Formula	Symmetry	System	Theory	Result	expt.
VO(PO4)	P4/nmm	-	r2SCAN meta-GGA	volume per atom 11.8 Å3/atom	VO(PO4) (Pnma): volume 11.87 Å³/atom (diffraction)
NaCoZnH6	P3m1	-	r2SCAN meta-GGA	modulus of rigidity 11.3 GPa; E 29.3 GPa	-
ordered In0.5Ga0.25Al0.25As	Pm	-	PET-OMat-S (machine-learned potential)	volume per atom 26.6 Å3/atom	-
Th2AgSb3	P-4m2	-	DFT (PBEsol)	bulk resistivity at room temperature 65.1 μΩ-cm	-
C	Fd-3m	-1.5% biaxial strain in the (111) plane	PET-OMat-S+D3(BJ) (machine-learned potential)	energy relative to the unstrained structure 10.14 meV per atom; mean in-plane stress σ_∥ (positive = tensile) -19.80 GPa	-
berlinite (AlPO4)	P3121	-	r2SCAN meta-GGA	density 2.61 g/cm3; decomposition energy (negative if stable) -83 meV per atom; cohesive energy E_c 5.92 eV atom⁻¹	density 2.59 g/cm³ (hexagonal, 298 K)
Ti2AgH2	I4/mmm	-	DFT (PBE)	formation energy per atom -0.29 eV atom⁻¹	-
Ni3GaAl3Si2	I-4m2	-	DFT (PBE)	formation energy per atom -0.47 eV atom⁻¹	-
RbAu	Pm-3m	with the lattice vectors of CsAu	r2SCAN meta-GGA	calculated min. direct gap 2.298 eV	-
LiCoNiAl4	P4/mmm	-	r2SCAN meta-GGA	maximum local moment m_max 0.74 μB; saturation magnetization 0.00 T; magnitude of the spin polarisation of the Fermi-level density of states 0.0 %; energy gain of the FM state over the most stable alternative spin configuration -24 meV per magnetic atom	-
K2AgCuO4	Pmmm	-	r²SCAN+rVV10	calculated band-gap energy 0.85 eV	-
ringwoodite (Mg2SiO4)	-	7.5 GPa	HSE06@PBE	calculated band-gap energy 7.37 eV	Mg2SiO4 (forsterite, Pnma) at ambient pressure: band gap 7.8 eV